DFT results

| crystal | symmetry | system | expt. | method | remark | result |
|---|---|---|---|---|---|---|
| L12 YIn3 | - | -4.5% biaxial strain in the (001) plane, other dimensions held | - | PBEsol | doubtful | average band velocity magnitude at EF 6.671 10⁵ m/s |
| Tl2HgSnS4 | I-42m | - | - | an optimally tuned hybrid with spin-orbit coupling | - | theoretical electronic band gap 1.43 eV |
| Cd2Pb2S3Se | P3m1 | - | - | PBEsol | - | theoretical lowest direct bandgap 1.589 eV |
| Mg2SbI | P-3m1 | - | - | r²SCAN+rVV10 | - | net spin moment 0.00 μB/atom |
| Mn6Zn2CN | P4/mmm | - | - | HSE06 | - | largest local spin magnetic moment μ_spin 3.528 μ_B |
| GaSbF8 | C2/m | - | - | r2SCAN | - | net spin moment 0.00 μB/atom |
| cubic K3Bi | Fm-3m | at 1 GPa | K3Bi (P63/mmc) at ambient pressure: volume = 45.17 Å³/atom (diffraction) | r2SCAN | - | volume 37.3 Å³/atom |
| CrSbS3 | Pnma | double counting: following, kelvin: 600 | - | PBEsol+DMFT at 600 K | - | relative DMFT spectral weight of the magnetic ions at the poorer gap edge (taken as 0 for no gap or a gap set by a wide band) 47 % |
| BaWO4 | Cmc21 | - | - | r2SCAN | - | net spin moment 0.00 μB/atom |
| PtAl2Te4 | I4/m | - | - | r2SCAN | - | crystal density 5.93 g/cc; ΔE vs. competing phases 113 meV per atom; cohesive energy per atom 3.59 eV per atom |
| TaSi | Pm-3m | - | - | PW91 | doubtful | average band velocity magnitude at EF 4.798 10⁵ m/s |
| ScZrPt2 | Fm-3m | - | - | r2SCAN | - | ΔEf -1.14 eV per atom |
| Li2BaCu2Si2 | R-3m | - | - | r2SCAN | - | net spin moment 0.00 μB/atom |
| NaGaC | P4/nmm | - | - | r2SCAN | - | crystal density 4.22 g/cc; cohesive energy per atom 3.33 eV per atom |
| RuCoSi2 | P4/mmm | - | - | PBEsol | - | softest optical mode frequency at q = 0 (negative if unstable) 131.6 cm⁻¹ |
| Li5ReO6 | P3112 | - | - | r2SCAN | - | average electron effective mass 2.69 m_0 |